In$_{2}$AsP (Pmn2$_{1}$)
functional: GFN1-xTB (tight binding)
volume per atom: 27.2 Å³/atom

InSn3 (Immm)
functional: r2SCAN
volume per atom: 27.2 Å³/atom

C$_{10}$H$_{10}$CuN$_{2}$O$_{6}$P$_{2}$ (P$\bar{1}$)
functional: r²SCAN+rVV10
volume per atom: 10.2 Å³/atom

YIr$_{3}$B$_{2}$ (P6/mmm)
functional: r2SCAN
volume per atom: 13.4 Å³/atom
measured: YIr3B2 (C2/m): volume 13.18 Å³/atom (diffraction)

Mg1.762Pd0.238Si (Fm-3m), random alloy
functional: r2SCAN
volume per atom: 20.4 Å³/atom

C$_{2}$Cl$_{4}$N$_{3}$P (Cmcm), under 1 GPa pressure
functional: r²SCAN+D3(BJ)
volume per atom: 18.1 Å³/atom

δ-tungstia
functional: r2SCAN
volume per atom: 13.4 Å³/atom
measured: volume 13.19 Å³/atom (diffraction)

V2Ag2C (R-3m)
functional: HSE06
volume per atom: 13.7 Å³/atom

CsCu$_{3}$TiSe$_{4}$ (P2)
functional: r2SCAN
volume per atom: 27.5 Å³/atom

Ti$_{2}$InC (P6$_{3}$/mmc)
functional: PBEsol
volume per atom: 14.7 Å³/atom

tantalum(III) nitride (P$\bar{6}$2m), under 4 GPa pressure
functional: HISS
volume per atom: 11.0 Å³/atom
measured: TaN (P-62m) at ambient pressure: volume 11.34 Å³/atom (diffraction)

Y$_{5}$AuIn$_{4}$ (P4/mmm)
functional: PBEsol
volume per atom: 24.7 Å³/atom